Cl2MgO2Sr2 in No. 11
functional: HSE06
computed band-gap energy: 5.09 eV

KBF4 in Cmcm
functional: r2SCAN+rVV10
computed band-gap energy: 8.75 eV

O3PbZr in No. 221, fixed PbTiO3 cell
functional: GLLB-SC
computed band-gap energy: 4.47 eV

MgBeN in R-3m
functional: HSE06
computed band-gap energy: 0.00 eV

Bi2O2Se in No. 139
functional: HSE06@PBE
computed band-gap energy: 1.20 eV

CFeW in No. 62, non-spin-polarized
functional: r2SCAN
computed band-gap energy: 0.00 eV

Sr3MoO6 in R-3
functional: HSE06
computed band-gap energy: 3.73 eV

BCsH4 in No. 129
functional: HSE06
computed band-gap energy: 7.32 eV

BaF8Lu2 in No. 12
functional: PBE0
computed band-gap energy: 10.16 eV

BiCsO3Sr in No. 164
functional: r2SCAN
computed band-gap energy: 3.39 eV

BaLi2O2 in No. 140
functional: evGW0
computed band-gap energy: 5.52 eV

F3KV in No. 221, fixed KMgF3 cell
functional: PBE
computed band-gap energy: 0.75 eV

F39K35Pt in No. 83
functional: r2SCAN+rVV10
computed band-gap energy: 3.10 eV

Ag2CdO4 in No. 57
functional: HSE06
computed band-gap energy: 1.57 eV

CInMg3 in No. 221
functional: PBEsol
computed band-gap energy: 0.00 eV

Nb2O5 in C2
functional: HSE06
computed band-gap energy: 3.24 eV
observed: Nb2O5 (phase not stated): band gap = 3.4 eV (approximate)

cubic AsB, +3% (001) biaxial strain
functional: GFN1-xTB (tight binding)
computed band-gap energy: 0.84 eV
observed: unstrained AsB (F-43m): band gap = 1.8 eV (approximate value)

As4Cd3HfK2 in No. 21
functional: HSE06
computed band-gap energy: 1.05 eV

AcCl2F in No. 194
functional: optB86b-vdW
computed band-gap energy: 4.68 eV

BaNa2O5Ru in No. 140
functional: r2SCAN
computed band-gap energy: 0.00 eV

O8Pb3V2 in No. 166
functional: r2SCAN+rVV10
computed band-gap energy: 3.33 eV

ordered ZnS0.5Te0.5 in No. 156, biaxially strained by +3% in the (0001) plane, cell otherwise fixed
functional: SCAN
computed band-gap energy: 0.62 eV
observed: unstrained ZnS0.5Te0.5 (alloy): band gap = 2.36 eV

zinc-blende SZn, +0.75% [111] uniaxial strain
functional: PW91
computed band-gap energy: 2.17 eV
observed: unstrained SZn (zinc blende, F-43m): band gap = 3.68 eV (direct, bulk)

Rb2ZrF6 in P-3m1
functional: HSE06
computed band-gap energy: 9.12 eV

KNbO6W in No. 160
functional: HSE06
computed band-gap energy: 3.40 eV

CaLiSb in No. 194
functional: HSE06
computed band-gap energy: 0.96 eV

C3Ti2V in No. 139
functional: r2SCAN
computed band-gap energy: 0.00 eV

ClNbO2 in No. 11
functional: HSE06+D3
computed band-gap energy: 3.97 eV

AlAs3In2 in No. 156, fixed In2AlSb3 cell
functional: PBE0
remark: doubtful: the run may have ended in a false, metastable or unconverged electronic or spin state
computed band-gap energy: 0.55 eV

ordered Sn0.5Ge0.5 in No. 216
functional: revPBE
computed band-gap energy: 0.00 eV

GeMg2O4 in No. 74
functional: HSE06
computed band-gap energy: 4.97 eV
observed: GeMg2O4 (spinel, Fd-3m): optical gap = 5.1 eV (film, spectroscopic ellipsometry)

CaSe in No. 225, fixed PbSe cell
functional: GW (G₀W₀@PBE)
computed band-gap energy: 3.93 eV
observed: unstrained CaSe (Fm-3m): band gap = 3.85 eV